First-principles data

| Compound | Symmetry | System | Theory | Remark | Result | experimental value |
|---|---|---|---|---|---|---|
| MgZn4Te5 | I-4 | temperature: 900, bands: hse06, carriers: holes, doping: 19 | perturbation theory (r2SCAN) | - | ε∞ (AMSET input) 7.1 | - |
| Gd16Ir4In4O | F-43m, cubic | - | DFT-r2SCAN | - | Fermi-level DOS projected onto Gd 5d orbitals (per eV per Gd atom) 0.64; Fermi-level DOS projected onto Gd 4f orbitals (per eV per Gd atom) 0.033; Fermi-level DOS projected onto Ir 5d orbitals (per eV per Ir atom) 0.18; Fermi-level DOS projected onto In 5s orbitals (per eV per In atom) 0.024; Fermi-level DOS projected onto In 5p orbitals (per eV per In atom) 0.47; Fermi-level DOS projected onto O 2p orbitals (per eV per O atom) 0.034 | - |
| CrCo7 | P4/mmm, tetragonal | biaxially strained by +3% in the (001) plane | MACE-MPA-0 (machine-learned potential) | - | E_strained − E_unstrained 14.06 meV per atom; avg. in-plane stress (+ = tension) 6.225 GPa | - |
| ordered Hf0.5Zr0.5O2 | Pc, monoclinic | defect pair of a Hf vacancy and Ta on the Hf site (V(Hf)–Ta(Hf)), ordered alloy | DFT-r2SCAN | the host may rearrange around Ta_Hf–v_Hf(+1); v_Hf(0) can rearrange into a lower defect; the host may rearrange around v_Hf(0); v_Hf can rearrange into a lower defect | E_bind (isolated defects minus complex) for Ta(Hf)^+1 + V(Hf)^0 -> (Ta(Hf)-V(Hf))^+1 0.33 eV | - |
| BaCu4SeS2 | P4/mmm | - | DFT-HSE06 | - | calculated smallest valence-to-conduction band separation at the same k-point 0.76 eV; calculated band-gap energy (incl. SOC) 0.71 eV; calculated minimum direct band gap with spin-orbit coupling 0.71 eV | - |
| SrVO3 | P-1, triclinic | - | r2SCAN+U | - | V/N 14 Å^3/atom | SrVO3 (Pm-3m): volume 11.32 Å³/atom (diffraction) |
| ZrTi4Se8 | R-3m | - | DFT-r2SCAN | - | shear modulus of elasticity 42.4 GPa; tensile modulus 101 GPa; Poisson ratio (ν) 0.20; volumetric mass density 5.34 g/cm3; K 55.6 GPa; universal elastic anisotropy index 0.44 | - |
| La4RuCu3 | P4/mmm, tetragonal | - | DFT-r2SCAN | - | formation energy -0.1 eV atom⁻¹ | - |
| Heusler Ru2HfSn | Fm-3m | - | DFT-r2SCAN | - | square root of the per-axis mean-square displacement (MSD) of Ru at 0 K 0.031 Å; square root of the per-axis mean-square displacement (MSD) of Hf at 0 K 0.027 Å; square root of the per-axis mean-square displacement (MSD) of Sn at 0 K 0.031 Å | - |
| Mn5Be3Si7 | Fmm2, orthorhombic | - | DFT-r2SCAN | the magnetic order is undecided | largest local moment 0.70 Bohr magnetons; volume magnetization μ0M 0.07 T; absolute spin polarisation at the Fermi level 93 %; magnetic energy difference ΔE = E_other − EFM (lowest-energy other order) 8 meV per magnetic atom | - |
| RbCoTc2O8 | P-3 | - | DFT-r2SCAN | - | Curie point Tc 119 K; mean-field critical temperature 247 K; Weiss temperature 247 K; spin-wave bandwidth 96 meV | - |
| monoclinic Ga2O3 | - | defect pair of Fe on the Ga site and Be on the Ga site (Fe(Ga)–Be(Ga)) | DFT-HSE06 | - | ε(+1/0) − Ev 0.84 eV; Ec − ε(+1/0) 3.34 eV; ε(0/−1) − Ev 1.31 eV; Ec − ε(0/−1) 2.88 eV; ε(−1/−2) − Ev 4.15 eV; Ec − ε(−1/−2) 0.03 eV | - |
| Co7Al | Fm-3m, cubic | - | DFT-r2SCAN | - | first-neighbor distance r(Co–Al) 2.51 Å; Co–Co nearest-neighbor distance 2.51 Å | - |
| Au3Cu | R-3m, rhombohedral | (10-10) surface, 8.2 Å thin film | EAM (force field) | - | surface energy per unit area 1.4 J/m2 | - |
| MgCo4P12O36 | P1, triclinic | - | r2SCAN+U | - | electronic DOS at the Fermi energy 0.27 per eV per atom | - |
| ZrTi4N6 | Cmcm, orthorhombic | - | DFT-r2SCAN | - | absorptive part of the interband relative permittivity at 0.5 eV 24; absorptive part of the interband relative permittivity at 0.75 eV 19; absorptive part of the interband relative permittivity at 1 eV 17; absorptive part of the interband relative permittivity at 1.25 eV 13; absorptive part of the interband relative permittivity at 1.5 eV 5.5; absorptive part of the interband relative permittivity at 2 eV 2.4 | - |
| ordered GaAs0.25P0.75 | P-43m, cubic | P vacancy (V(P)) | r2SCAN with HSE06 band edges | - | spectral width of the emission at room temperature (e⁻ capture, initial q = +1) 0.34 eV | - |
| Cu3Zn4Ga | Pmma | - | DFT-r2SCAN | - | number of 3d electrons per copper atom in filled states 9.8; copper 3d band centre (filled states only, Fermi level at zero) -3.51 eV; number of 3d electrons per zinc atom in filled states 10; zinc 3d band centre (filled states only, Fermi level at zero) -8.00 eV; number of 4s electrons per gallium atom in filled states 1.5; gallium 4s band centre (filled states only, Fermi level at zero) -7.32 eV | - |
| Y2MnRh4Ge3 | P-4m2, tetragonal | - | DFT-r2SCAN | - | Fermi-level DOS projected onto Y 4d orbitals (per eV per Y atom) 0.60; Fermi-level DOS projected onto Mn 3d orbitals (per eV per Mn atom) 0.39; Fermi-level DOS projected onto Rh 4d orbitals (per eV per Rh atom) 0.37; Fermi-level DOS projected onto Ge 4s orbitals (per eV per Ge atom) 0.040; Fermi-level DOS projected onto Ge 4p orbitals (per eV per Ge atom) 0.38 | - |
| Ca4SbNTe | Cmcm, orthorhombic | T/K = 300 | r2SCAN+rVV10 | - | κL along a 4.8 W/mK; lattice thermal conductivity along the b axis 2.6 W/mK; κL along c 4.8 W/mK | - |
| MoVSi2 | P2/m, monoclinic | - | LAK | - | calculated electronic band gap 0.0 eV | - |
| Na2PdO2 | Immm | interstitial Pd, in the growth that favours it most | r2SCAN with HSE06 band edges | further charges may be stable | formation energy (EF = Eg/2) 3.24 eV | - |
| Ga3VO7 | R3m, rhombohedral | - | DFT-r2SCAN | - | compression modulus 153 GPa | - |
| tetragonal AgGaS2 | - | - | DFT-r2SCAN | - | αe 0.404; Eb (electron polaron) 15 meV; polaron mass for electrons 0.19 m₀; Fröhlich coupling constant α for holes 0.854; binding energy of the hole polaron 33 meV; mean polar LO phonon energy 38 meV | - |